NH4CdCl3-type rubidium lead iodide by r²SCAN and r²SCAN+rVV10 => electronic permittivity 4.60, ionic permittivity 7.61, refractive index 2.15, birefringence 0.147, reflectance below the gap 0.133, electronic polarisability 27.6 Å³ per formula unit; vs observed: RbPbI3 (Pnma): electronic permittivity 4.82 (film, refractive index from interference)
Sc6Ru5Zn (space group Immm) by r²SCAN => reflectance (450 nm) 40 %, reflectance (550 nm) 45 %, reflectance (633 nm) 48 %, reflectance (650 nm) 48 %
ordered NbSI0.5Br0.5 (space group #44) by r²SCAN+rVV10 => computed least direct gap 0.33 eV, computed band gap with spin-orbit coupling 0.33 eV
Sc13Hf15N29 (space group #8) by r²SCAN+rVV10 => bulk modulus 243 GPa
Mg3Ir2Ga (space group Fd-3m), 193Ir Mössbauer spectrum by r²SCAN => isomer shift against Ir metal (Ir) 0.11 mm/s
Pt8Pd, (110) film, approx. thickness: 12 Å, orientation: {100} (parent cubic basis) by r²SCAN => computed band gap 0.00 eV
Sr3Co(CN)3 (space group P63/m) by r²SCAN + SOC (remark: The undoped crystal's own electrons and holes change the coefficient by 10 μV/K or more up to 10¹⁸ per cm³ at 900 K, and the second set's often at heavier doping and lower temperature too. Those values hang on the gap, and on giving electrons and holes the same relaxation time. r2SCAN usually makes a gap too narrow. HSE06 gives these bands a gap of 1.68 eV) => undoped conductivity over relaxation time (a, 900 K) 0.0071 ×10¹⁸ per Ω m s, undoped conductivity over relaxation time (c, 900 K) 0.0054 ×10¹⁸ per Ω m s
Cu(001) on ThO2(111) (fluorite structure) by r²SCAN+rVV10 (remark: this method failed a lab check: a work of adhesion's change between two substrates) => work of separation 1.04 J/m², work of adhesion (at most twice the metal's surface energy) 1.04 J/m², contact angle 119 degrees